Calculations on SrCaMnTe₃ (space group Cmcm) with r2SCAN+rVV10 yield a largest on-site spin moment (sphere-integrated) of 4.26 μ_B. Calculations on Li2MnBr4 (space group Cmmm) with r2SCAN+U yield a largest on-site spin moment (sphere-integrated) of 4.57 μ_B. Calculations on LaCo₃ (space group Pmmn) with DFT-r2SCAN yield a largest on-site spin moment (sphere-integrated) of 1.85 μ_B and an energy of the most stable non-altermagnetic spin configuration with respect to the most stable altermagnetic one of -258 meV per magnetic atom. With r2SCAN+U, we obtain for langasite-type Ba₃Co₃(TeO₆)(PO₄)₂ a largest on-site spin moment (sphere-integrated) of 2.49 μ_B. With DFT-r2SCAN, we obtain for CaIrF6 (space group C2/m) a largest on-site spin moment (sphere-integrated) of 0.51 μ_B. Calculations on Y₄Zn (space group C2/m) with DFT-r2SCAN yield a largest on-site spin moment (sphere-integrated) of 0.14 μ_B. With r2SCAN+U, we obtain for RbMoO(PO4)Cl (space group P4/nmm) a largest on-site spin moment (sphere-integrated) of 0.42 μ_B. Measurements on RbMoO(PO4)Cl (P4/nmm) find an ordered moment of 0.53 μB (for Mo, 1.5 K, neutron powder diffraction). With DFT-r2SCAN, we obtain for ZrCr₂Al₄ (space group I4/mmm) a largest on-site spin moment (sphere-integrated) of 2.79 μ_B. With DFT-r2SCAN, we obtain for Ta₂Fe₃Ru (space group P6₃/mmc) a largest on-site spin moment (sphere-integrated) of 2.52 μ_B and an energy of the most stable non-altermagnetic spin configuration with respect to the most stable altermagnetic one of -164 meV per magnetic atom. Calculations on NbCoNiGa (space group F4̄3m) with DFT-r2SCAN yield a largest on-site spin moment (sphere-integrated) of 1.45 μ_B. With r2SCAN+U+rVV10, we obtain for KCuSbBr₆ (space group C2) a largest on-site spin moment (sphere-integrated) of 0.50 μ_B. Calculations on MoCr5Si2 (space group P-4m2) with DFT-r2SCAN yield a largest on-site spin moment (sphere-integrated) of 1.44 μ_B, a mean spin-splitting energy over the uppermost 1 eV of the occupied bands of 0.018 eV and an average spin splitting within 1 eV above the conduction band minimum of 0.032 eV. With r2SCAN+U, we obtain for CoPO4 (space group C2221) a largest on-site spin moment (sphere-integrated) of 2.90 μ_B, a mean spin-splitting energy over the uppermost 1 eV of the occupied bands of 0.039 eV, an average spin splitting within 1 eV above the conduction band minimum of 0.006 eV and an energy of the most stable non-altermagnetic spin configuration with respect to the most stable altermagnetic one of 6.8 meV per magnetic atom. In experiments on CoPO4 (Pnma), the ordered moment is 3.1 μB (for Co, neutron powder diffraction). With DFT-r2SCAN, we obtain for Cr₂NiIr₂ (space group C2/m) a largest on-site spin moment (sphere-integrated) of 2.37 μ_B. Calculations on Fr₂ReI₆ (space group Fm3̄m) with r2SCAN+rVV10 yield a largest on-site spin moment (sphere-integrated) of 2.13 μ_B. With DFT-r2SCAN, we obtain for CrPd₆Ga (space group P4/mmm) a largest on-site spin moment (sphere-integrated) of 3.31 μ_B. Calculations on ScIr₃B₂ (space group P6/mmm) with DFT-r2SCAN yield a largest on-site spin moment (sphere-integrated) of 0.25 μ_B. With DFT-r2SCAN, we obtain for MoFe₂Pt₅ (space group Pbam) a largest on-site spin moment (sphere-integrated) of 3.39 μ_B and an energy of the most stable non-altermagnetic spin configuration with respect to the most stable altermagnetic one of -14 meV per magnetic atom. Calculations on FeAl₂SnO₆ (space group P1) with r2SCAN+U yield a largest on-site spin moment (sphere-integrated) of 3.41 μ_B. With DFT-r2SCAN, we obtain for CsGd2F7 (space group Cmmm) a largest on-site spin moment (sphere-integrated) of 6.85 μ_B. Calculations on Rb₂Gd₄Cu₄S₉ (space group C2/m) with DFT-r2SCAN yield a largest on-site spin moment (sphere-integrated) of 6.95 μ_B. Calculations on BaV4O9 (space group P2/c) with r2SCAN+U yield a largest on-site spin moment (sphere-integrated) of 0.78 μ_B and an energy of the most stable non-altermagnetic spin configuration with respect to the most stable altermagnetic one of -6.2 meV per magnetic atom. Calculations on MnPt₃ (space group I4/mmm) with DFT-r2SCAN yield a largest on-site spin moment (sphere-integrated) of 4.02 μ_B. In the lab, MnPt3 (Cu3Au type, Pm-3m) shows an ordered moment of 3.6 μB (for Mn, 77 K, atomically ordered). With DFT-r2SCAN, we obtain for HfCo₃Al₂ (space group P4/mmm) a largest on-site spin moment (sphere-integrated) of 1.06 μ_B.